Computed values

Task: estimate the r²SCAN result for La2YAg6 [P6/mmm].
Answer: modulus of rigidity (G) 17.2 GPa, Young's modulus E 47.3 GPa, Poisson's ratio 0.37, theoretical density 7.88 g/cm³, bulk modulus 54.3 GPa and AU 0.65

Task: estimate the r2SCAN+rVV10 result for C4H7N5O [P-1].
Answer: modulus of rigidity (G) 9.8 GPa, Young's modulus E 25.4 GPa, Poisson's ratio 0.29, theoretical density 1.65 g/cm³, bulk modulus 17.6 GPa and AU 6.6

Task: estimate the r2SCAN+rVV10 result for MgZn2S3 [Imm2].
Answer: modulus of rigidity (G) 29 GPa and Young's modulus E 76 GPa

Task: estimate the r2SCAN+rVV10 result for Ba2YSb2 [Ibam].
Answer: modulus of rigidity (G) 11.3 GPa, Young's modulus E 30.4 GPa, Poisson's ratio 0.35, theoretical density 4.94 g/cm³, bulk modulus 33.1 GPa and AU 1.7

Q: What does r2SCAN+rVV10 give for ZrTiS4 [P2/m]?
A: The modulus of rigidity (G) is 27.9 GPa, the Young's modulus E is 67.8 GPa, the Poisson's ratio is 0.22, the theoretical density is 3.51 g/cm³, the bulk modulus is 31.1 GPa and the AU is 4.5.

Experiment gives Tm (P63/mmc) a Young's modulus of 74 GPa (CRC handbook value). Experiment gives Tm (hcp, P63/mmc) a Poisson's ratio of 0.217 and a bulk modulus of 46.2 GPa. Experiment gives Tm (hexagonal, P63/mmc) a shear modulus of 30.5 GPa and a density of 9.318 g/cm³ (293 K).
Task: estimate the r²SCAN result for fcc Tm.
Answer: modulus of rigidity (G) 21.5 GPa, Young's modulus E 55.0 GPa, Poisson's ratio 0.28, theoretical density 9.33 g/cm³, bulk modulus 41.0 GPa and AU 0.88

Q: What does r²SCAN give for HfNbInC [P6_3mc]?
A: The modulus of rigidity (G) is 102 GPa and the Young's modulus E is 252 GPa.

Task: estimate the r2SCAN+rVV10 result for ScZr3Te4 [P-3m1].
Answer: modulus of rigidity (G) 61 GPa and Young's modulus E 150 GPa

Q: What does r²SCAN give for V4BC2 [Cmcm]?
A: The modulus of rigidity (G) is 164 GPa and the Young's modulus E is 410 GPa.

Task: estimate the r²SCAN result for Zr6ZnAl [P4/mmm].
Answer: modulus of rigidity (G) 53.0 GPa, Young's modulus E 135 GPa, Poisson's ratio 0.27, theoretical density 6.41 g/cm³, bulk modulus 99.0 GPa and AU 0.43

Task: estimate the r²SCAN result for BaPt4Al4 [I4/m].
Answer: modulus of rigidity (G) 34.3 GPa, Young's modulus E 93.5 GPa, Poisson's ratio 0.36, theoretical density 9.58 g/cm³, bulk modulus 114 GPa and AU 1.7

Q: What does r²SCAN give for Ba3AlN3 [P63/m]?
A: The modulus of rigidity (G) is 17.0 GPa, the Young's modulus E is 43.6 GPa, the Poisson's ratio is 0.28, the theoretical density is 4.92 g/cm³, the bulk modulus is 26.6 GPa and the AU is 1.5.

Task: estimate the r2SCAN+rVV10 result for Y4GaTe3 [Cmmm].
Answer: modulus of rigidity (G) 36.9 GPa, Young's modulus E 92.5 GPa, Poisson's ratio 0.25, theoretical density 5.90 g/cm³, bulk modulus 62.2 GPa and AU 1.2

Q: What does r²SCAN give for Sr2PtIrO6 [C2/m]?
A: The modulus of rigidity (G) is 44.9 GPa, the Young's modulus E is 121 GPa, the Poisson's ratio is 0.35, the theoretical density is 8.05 g/cm³, the bulk modulus is 126 GPa and the AU is 2.7.

Task: estimate the r²SCAN result for HfTiO4 [P21].
Answer: modulus of rigidity (G) 106 GPa and Young's modulus E 271 GPa

Q: What does r²SCAN give for Fe2NiPt [I4/mmm]?
A: The modulus of rigidity (G) is 76.4 GPa, the Young's modulus E is 203 GPa, the Poisson's ratio is 0.33, the theoretical density is 12 g/cm³, the bulk modulus is 200 GPa and the AU is 1.5.

Task: estimate the r²SCAN result for TiTa4W3 [R3m].
Answer: modulus of rigidity (G) 75 GPa and Young's modulus E 204 GPa

Task: estimate the LDA result for K2ZrGe2O7 [C2/c].
Answer: modulus of rigidity (G) 41 GPa and Young's modulus E 104 GPa

Q: What does r²SCAN give for Hf2Mn4InGa2C3 [Cmcm]?
A: The modulus of rigidity (G) is 90 GPa and the Young's modulus E is 211 GPa.

Task: estimate the r2SCAN+U+rVV10 result for Na2Cu5Si4O14 [P-1].
Answer: modulus of rigidity (G) 47 GPa and Young's modulus E 119 GPa

Task: estimate the r2SCAN+rVV10 result for BaBS3 [P1].
Answer: modulus of rigidity (G) 13 GPa and Young's modulus E 34 GPa

Task: estimate the r²SCAN result for TiIrZn [Pnma].
Answer: modulus of rigidity (G) 49 GPa and Young's modulus E 134 GPa

Q: What does r²SCAN give for W2NiRh [Pmm2]?
A: The modulus of rigidity (G) is 124 GPa, the Young's modulus E is 328 GPa, the Poisson's ratio is 0.32, the theoretical density is 15.8 g/cm³, the bulk modulus is 297 GPa and the AU is 0.66.

Task: estimate the r²SCAN result for CrPd6Zn [P4/mmm].
Answer: modulus of rigidity (G) 54.0 GPa, Young's modulus E 146 GPa, Poisson's ratio 0.36, theoretical density 10.7 g/cm³, bulk modulus 169 GPa and AU 1.2

Q: What does r2SCAN+rVV10 give for CoPd3Bi8 [P2/m]?
A: The modulus of rigidity (G) is 25 GPa and the Young's modulus E is 69 GPa.

Task: estimate the r²SCAN result for 6H-BaFeO3 [P6_3/mmc].
Answer: modulus of rigidity (G) 79 GPa and Young's modulus E 199 GPa

Q: What does r2SCAN+rVV10 give for NaBa3In [Cmcm]?
A: The modulus of rigidity (G) is 9 GPa and the Young's modulus E is 21 GPa.

Q: What does r2SCAN+U+rVV10 give for Zn2Ni3O8 [P63mc]?
A: The modulus of rigidity (G) is 68 GPa and the Young's modulus E is 182 GPa.

Task: estimate the r²SCAN result for Zr4Pd7Ga6 [Im-3m].
Answer: modulus of rigidity (G) 70.6 GPa, Young's modulus E 183 GPa, Poisson's ratio 0.30, theoretical density 8.99 g/cm³, bulk modulus 150 GPa and AU 0.20

Q: What does r²SCAN give for Mg8Ir2In [C2/m]?
A: The modulus of rigidity (G) is 19.0 GPa, the Young's modulus E is 50.2 GPa, the Poisson's ratio is 0.32, the theoretical density is 5.00 g/cm³, the bulk modulus is 46.6 GPa and the AU is 3.3.

Q: What does r²SCAN give for LiSr2TcN4 [P2_1/m]?
A: The modulus of rigidity (G) is 44.9 GPa, the Young's modulus E is 114 GPa, the Poisson's ratio is 0.27, the theoretical density is 4.74 g/cm³, the bulk modulus is 81.0 GPa and the AU is 0.48.

Q: What does r2SCAN+rVV10 give for C16H14Cl2CuN4S2 [P2_1/c]?
A: The modulus of rigidity (G) is 4.9 GPa, the Young's modulus E is 13.2 GPa, the Poisson's ratio is 0.36, the theoretical density is 1.77 g/cm³, the bulk modulus is 15.0 GPa and the AU is 1.6.